With r2SCAN, we obtain for sodium carbodiimide (Na₂CN₂) (space group No. 12) an electric field gradient Vzz at N of 1.46 ×10²¹ V/m², a (Vxx − Vyy)/Vzz at the N site of 0.30, a N quadrupolar coupling constant CQ (absolute value) of 0.722 MHz and a highest pure quadrupole resonance frequency of nitrogen of 0.595 MHz.

Calculations on the In-Sn-Bi compound In₅SnBi (space group No. 123) with r2SCAN yield an electric field gradient Vzz at Sn of 5.90 ×10²¹ V/m², a (Vxx − Vyy)/Vzz at the Sn site of 0.00, an electric field gradient Vzz at Bi of 26.0 ×10²¹ V/m², a (Vxx − Vyy)/Vzz at the Bi site of 0.00, a Bi quadrupolar coupling constant CQ (absolute value) of 265 MHz and a highest pure quadrupole resonance frequency of bismuth of 44.2 MHz.

With r2SCAN+rVV10, we obtain for KTlZrS3 (space group P21/m) an electric field gradient Vzz at Zr of 2.06 ×10²¹ V/m², a (Vxx − Vyy)/Vzz at the Zr site of 1, a Zr quadrupolar coupling constant CQ (absolute value) of 8.79 MHz and a highest pure quadrupole resonance frequency of zirconium of 2.33 MHz.

With r2SCAN, we obtain for the V-Ni-Ru-Ga compound VNiRuGa (space group No. 119) an electric field gradient Vzz at Ga of 1.73 ×10²¹ V/m², a (Vxx − Vyy)/Vzz at the Ga site of 0.00, a Ga quadrupolar coupling constant CQ (absolute value) of 7.14 MHz and a highest pure quadrupole resonance frequency of gallium of 3.57 MHz.

With r2SCAN, we obtain for the yttrium titanium sulfide Y₂TiS₅ (space group No. 62) an electric field gradient Vzz at Y of 3.47 ×10²¹ V/m², a (Vxx − Vyy)/Vzz at the Y site of 0.34, an electric field gradient Vzz at Ti of -3.18 ×10²¹ V/m², a (Vxx − Vyy)/Vzz at the Ti site of 0.71, a Ti quadrupolar coupling constant CQ (absolute value) of 19.0 MHz and a highest pure quadrupole resonance frequency of titanium of 3.85 MHz.

Calculations on the Tb-Ti-Ga compound TbTi₂Ga₄ (space group No. 139) with r2SCAN yield an electric field gradient Vzz at Ti of -2.36 ×10²¹ V/m², a (Vxx − Vyy)/Vzz at the Ti site of 0.00, a Ti quadrupolar coupling constant CQ (absolute value) of 14.1 MHz, a highest pure quadrupole resonance frequency of titanium of 3.03 MHz, an electric field gradient Vzz at Ga of -6.36 ×10²¹ V/m² and a (Vxx − Vyy)/Vzz at the Ga site of 0.40.

Calculations on GeLa₄Se₂Te (space group No. 10) with r2SCAN+rVV10 yield an electric field gradient Vzz at Ge of -0.83 ×10²¹ V/m², a (Vxx − Vyy)/Vzz at the Ge site of 0.61, a Ge quadrupolar coupling constant CQ (absolute value) of 3.96 MHz, a highest pure quadrupole resonance frequency of germanium of 0.639 MHz, an electric field gradient Vzz at Te of -2.58 ×10²¹ V/m² and a (Vxx − Vyy)/Vzz at the Te site of 0.83.

With r2SCAN+rVV10, we obtain for At₂Cl₄Cs₂Pd (space group No. 139) an electric field gradient Vzz at Cs of 2.95 ×10²¹ V/m², a (Vxx − Vyy)/Vzz at the Cs site of 0.00, a Cs quadrupolar coupling constant CQ (absolute value) of 0.245 MHz, a highest pure quadrupole resonance frequency of cesium of 0.052 MHz, an electric field gradient Vzz at At of 261 ×10²¹ V/m² and a (Vxx − Vyy)/Vzz at the At site of 0.00.

Calculations on the lanthanum tin silicide La₈Sn₂Si (space group No. 12) with r2SCAN yield an electric field gradient Vzz at Sn of -5.79 ×10²¹ V/m², a (Vxx − Vyy)/Vzz at the Sn site of 0.71, an electric field gradient Vzz at Si of 0.91 ×10²¹ V/m² and a (Vxx − Vyy)/Vzz at the Si site of 0.17.

Calculations on AgBaLaS₂Te (space group No. 63) with r2SCAN+rVV10 yield an electric field gradient Vzz at S of 5.54 ×10²¹ V/m², a (Vxx − Vyy)/Vzz at the S site of 0.17, a S quadrupolar coupling constant CQ (absolute value) of 9.29 MHz and a highest pure quadrupole resonance frequency of sulfur of 4.67 MHz.

With r2SCAN+U, we obtain for the strontium cobalt fluoride SrCo₂F₆ (space group No. 162) an electric field gradient Vzz at Sr of -3.08 ×10²¹ V/m², a (Vxx − Vyy)/Vzz at the Sr site of 0.00, a Sr quadrupolar coupling constant CQ (absolute value) of 22.7 MHz, a highest pure quadrupole resonance frequency of strontium of 3.78 MHz, an electric field gradient Vzz at Co of 9.66 ×10²¹ V/m² and a (Vxx − Vyy)/Vzz at the Co site of 0.00.

With r2SCAN+rVV10, we obtain for Sn4SBr6 (space group C2/m) an electric field gradient Vzz at S of -1.93 ×10²¹ V/m², a (Vxx − Vyy)/Vzz at the S site of 0.90, a S quadrupolar coupling constant CQ (absolute value) of 3.23 MHz and a highest pure quadrupole resonance frequency of sulfur of 1.82 MHz.

With r2SCAN, we obtain for the strontium palladium phosphide SrPd₂P (space group No. 62) an electric field gradient Vzz at Sr of 5.35 ×10²¹ V/m², a (Vxx − Vyy)/Vzz at the Sr site of 0.48, a Sr quadrupolar coupling constant CQ (absolute value) of 39.4 MHz, a highest pure quadrupole resonance frequency of strontium of 6.45 MHz, an electric field gradient Vzz at P of -3.76 ×10²¹ V/m² and a (Vxx − Vyy)/Vzz at the P site of 0.94.

Experimentally, BeO (P63mc) has a quadrupole coupling of 0.0394 MHz (for Be, for ⁹Be, by nuclear magnetic resonance, on a single crystal). With r2SCAN, we obtain for beryllium monoxide (BeO) (space group No. 176) an electric field gradient Vzz at Be of 0.37 ×10²¹ V/m², a (Vxx − Vyy)/Vzz at the Be site of 0.50, a Be quadrupolar coupling constant CQ (absolute value) of 0.473 MHz, a highest pure quadrupole resonance frequency of beryllium of 0.246 MHz, an electric field gradient Vzz at O of -1.65 ×10²¹ V/m² and a (Vxx − Vyy)/Vzz at the O site of 0.48.

With r2SCAN+rVV10, we obtain for C₄H₁₄N₂O₆S₂Zn (space group No. 15) an electric field gradient Vzz at N of 2.54 ×10²¹ V/m², a (Vxx − Vyy)/Vzz at the N site of 0.19, a N quadrupolar coupling constant CQ (absolute value) of 1.25 MHz, a highest pure quadrupole resonance frequency of nitrogen of 1.00 MHz, an electric field gradient Vzz at Zn of -2.64 ×10²¹ V/m² and a (Vxx − Vyy)/Vzz at the Zn site of 0.37.

With r2SCAN, we obtain for the Sr-Ir-In compound Sr₈IrIn₂ (space group No. 12) an electric field gradient Vzz at In of -7.15 ×10²¹ V/m², a (Vxx − Vyy)/Vzz at the In site of 0.88, an In quadrupolar coupling constant CQ (absolute value) of 134 MHz and a highest pure quadrupole resonance frequency of indium of 20.8 MHz.